orthorhombic Ir1 Mo2 Rh1 [Pmm2, no. 25] | r2SCAN | bulk modulus 309 GPa
La2Pd2In [P4/mbm] | r2SCAN | bulk modulus 75 GPa; vs experiment: bulk modulus 48 GPa (linear compressibilities under hydrostatic pressure)
monoclinic B1 Ba1 Na1 O3 [C2/m, no. 12] | r2SCAN | bulk modulus 73 GPa
trigonal Be1 Mg2 P2 [P3m1, no. 156] | PET-OMAD-S (machine-learned potential) | bulk modulus 60 GPa
rhombohedral As2 Ba1 O11 Ta2 [R-3m, no. 166] | r2SCAN | bulk modulus 83 GPa
tetragonal As3 Au1 [I-42d, no. 122] | r²SCAN+rVV10 | bulk modulus 73 GPa
trigonal As1 Ba1 Ir1 O6 [P312, no. 149] | MACE-MPA-0+D3(BJ) (machine-learned potential) | bulk modulus 96 GPa
rhombohedral N2 Pb1 Zr1 [R-3m, no. 166], at the lattice parameters of CaZrN2 | HSE06 | bulk modulus 255 GPa